At the r2SCAN+U level, CdMnV2O7 (C2) shows an energy above hull of 1 meV/atom and a density of 4.30 g/cm³.
At the r2SCAN+rVV10 level, monoclinic Pb3SnI2Br6 (C2/m) shows an energy above hull of 62 meV/atom, a cohesive energy of 2.91 eV/atom, a density of 5.37 g/cm³ and a formation energy with spin-orbit coupling of -0.791 eV/atom.
At the r2SCAN+rVV10 level, monoclinic RbSb (P21/c) shows an energy above hull of 0.0 meV/atom, a cohesive energy of 2.38 eV/atom, a density of 4.16 g/cm³ and a formation energy with spin-orbit coupling of -0.572 eV/atom. When RbSb (P212121) is measured, the formation enthalpy is -100 kJ/mol (298.15 K, National Bureau of Standards selected value). When RbSb (phase not stated) is measured, the density is 4.08 g/cm³ (X-ray).
According to r2SCAN, tetragonal Ba2TcO4 (I4/mmm) has an energy above hull of 0.0 meV/atom, a cohesive energy of 5.67 eV/atom and a density of 6.67 g/cm³.